Computed values

compound	space group	system	functional	remark	result	expt.
MgScCu4	F-43m, cubic	[111] axis strained uniaxially by +2%	LDA	-	volume 14 A^3/atom	-
TlCoPaS3	Cmcm	-	r2SCAN	-	N(EF) with SOC 0.26 per eV per atom	-
SrBi2O3(TeO3)	R3, rhombohedral	-	r2SCAN	-	Bader volume averaged over Sr sites 18.0 Å3; Bader volume averaged over Bi sites 21.3 Å3; Bader volume averaged over Te sites 18.9 Å3; Bader volume averaged over O sites 15.9 Å3	-
Ni3Zn	P4/mmm, tetragonal	-	PBEsol	-	lowest optical phonon frequency at Γ (imaginary shown as negative) 149.4 cm⁻¹	-
TeS	P1	-	HSE06 + spin-orbit coupling	-	S (undoped, 600 K) 410 uV/K; S (undoped, 900 K) 320 uV/K	-
RaLa2F8	C2/m, monoclinic	-	HSE06	-	theoretical minimum direct band gap 9.03 eV; theoretical band gap with SOC 8.99 eV; theoretical smallest direct gap including spin–orbit coupling (SOC) 8.99 eV	-
Ti2WC3	C2/m, monoclinic	-	r2SCAN	-	shear modulus 220 GPa; elastic modulus 533 GPa; Poisson's ratio ν 0.21; crystal density 8.62 g/cm³; bulk modulus −V(∂P/∂V) 306 GPa; universal elastic anisotropy index 0.09	-
film of Pb(110) on Y2O3(110)	-	-	r2SCAN+rVV10	-	closest atomic contact across the interface 2.33 Å; interface dipole 1.56 eV	-
LiCd2(SeO3)2(OH)	P21/c, monoclinic	-	r2SCAN	-	volume 13 A^3/atom	volume = 13.23 Å³/atom (diffraction)
K2Er2PaS6	C2/m	-	r2SCAN+rVV10	4f levels left out	theoretical bandgap 0.7 eV	-
Ag2B2Se3S	C2	(11-1) surface	r2SCAN	-	surface energy γ 0.2 J/m^2	-
monoclinic V2O3	-	-	r2SCAN+U	-	electron effective mass 2.10 m₀	-
K2CuH2F8	P21/c	-	r2SCAN	-	electron effective mass 48.00 m₀	-
TiVIr2	Cmcm, orthorhombic	-	r2SCAN	-	N(EF) with SOC 0.53 per eV per atom; E_coh (SOC) 6.31 eV per atom	-
SrCaAuSi3	Fmmm, orthorhombic	-	r2SCAN	-	Bader volume averaged over Sr sites 18.6 Å3; Bader volume averaged over Ca sites 14.7 Å3; Bader volume averaged over Au sites 30.7 Å3; Bader volume averaged over Si sites 23.6 Å3	-
Fe3MoO6	R3, rhombohedral	-	r2SCAN+U	-	bulk modulus K 210 GPa	-
R-3m As(0001) on Fm-3m KF(100), fit 2	-	-	r2SCAN+rVV10	this method failed a lab check: work of separation	work of separation per unit area 0.191 J/m^2	-
In2Ga3P3S3	Pmm2, orthorhombic	-	r2SCAN	-	bulk modulus −V(∂P/∂V) 50.8 GPa	-
Re3Tc	P63/mmc	-	r2SCAN	-	EFG Vzz (Re) -6.13 ×10²¹ V/m²; EFG asymmetry parameter η at the Re site 0.40; abs(CQ) for Re 287 MHz; highest ν_NQR(Re) 83.7 MHz; EFG Vzz (Tc) -2.41 ×10²¹ V/m²; EFG asymmetry parameter η at the Tc site 0.00	-
Fe2Rh9Ir	P4/mmm, tetragonal	-	r2SCAN	-	N(EF) with SOC 0.98 per eV per atom; E_coh (SOC) 5.31 eV per atom	-
Na2Pd3O4	Immm, orthorhombic	-	r2SCAN	-	EFG Vzz (Na) -0.45 ×10²¹ V/m²; EFG asymmetry parameter η at the Na site 0.53; abs(CQ) for Na 1.13 MHz; highest ν_NQR(Na) 0.589 MHz; EFG Vzz (O) -6.92 ×10²¹ V/m²; EFG asymmetry parameter η at the O site 0.25	-
Li4Cd2Sn	R-3m, rhombohedral	-	r2SCAN	-	Im ε_inter at ħω = 0.5 eV 11; Im ε_inter at ħω = 0.75 eV 35; Im ε_inter at ħω = 1 eV 29; Im ε_inter at ħω = 1.25 eV 25; Im ε_inter at ħω = 1.5 eV 21; Im ε_inter at ħω = 2 eV 11	-
Ca4Au5Si2	P2/m, monoclinic	-	r2SCAN	-	reflectance at a wavelength of 450 nm 44 %; reflectance at a wavelength of 550 nm 53 %; reflectance at a wavelength of 633 nm 56 %; reflectance at a wavelength of 650 nm 55 %	-
CaYPt4Si4	P4mm	(201) surface	r2SCAN	-	surface energy γ 1.3 J/m^2	-
RhPSe	P213	-	HSE06 with spin-orbit coupling	-	HSE06 spin splitting at the conduction band minimum 49 meV; HSE06 band gap including spin-orbit coupling 1.81 eV; VBM spin splitting (HSE06) 40 meV; HSE06 lowest direct band gap minus fundamental band gap, both including spin–orbit coupling 0.32 eV; valence-band-edge valley splitting calculated with HSE06 0.000 meV	-
BaMnP2Se8	P-3, trigonal	-	r2SCAN+rVV10	-	11 component of the elastic stiffness tensor in Voigt notation 76.8 GPa; 12 component of the elastic stiffness tensor in Voigt notation 18.5 GPa; 13 component of the elastic stiffness tensor in Voigt notation 17.9 GPa; 33 component of the elastic stiffness tensor in Voigt notation 57.4 GPa; 44 component of the elastic stiffness tensor in Voigt notation 23.1 GPa; 14 component of the elastic stiffness tensor in Voigt notation 5.2 GPa	-
Mo(110) on LaAlO3(10−10) (rhombohedral perovskite structure)	-	-	r2SCAN+rVV10	this method failed a lab check: a work of adhesion's change between two substrates	interface separation energy 1.69 J/m^2; adhesion energy Wad (capped at twice the metal's surface energy) 1.69 J/m^2; wetting angle 120 deg	-
MnFe3Pd12	P4/mmm	-	r2SCAN	-	volume dependence of the magnetic moment, ∂ln m/∂ln V 0.14; bulk modulus −V(∂P/∂V) 181 GPa	-
VMnAl2	P4/mmm, tetragonal	substitutional nickel on the manganese site, 1 in every 8 substituted	r2SCAN	doubtful: it includes the strain energy of another functional's geometry	ΔE_sub -0.1 eV	-
ZnMo2O4	Fd-3m, cubic	at a temperature of 300 K	r2SCAN+U	-	frequency below which phonons contribute 50% of κL in 100 nm grains 100 cm⁻¹; frequency below which phonons contribute 90% of κL in 100 nm grains 189 cm⁻¹	-
HfPt4S4Se6	Cm, monoclinic	-	MACE-MPA-0+D3(BJ) (machine-learned potential)	-	bulk modulus K 52 GPa	-
Y6MnGe2S14	P3, trigonal	-	r2SCAN	-	Y 4d PDOS per atom integrated over occupied states 1.7; Mn 3d PDOS per atom integrated over occupied states 5.3; manganese 3d band centre (filled states only, valence band top at zero) -2.59 eV; Ge 4s PDOS per atom integrated over occupied states 1.2; germanium 4s band centre (filled states only, valence band top at zero) -10.71 eV; Ge 4p PDOS per atom integrated over occupied states 2.2	-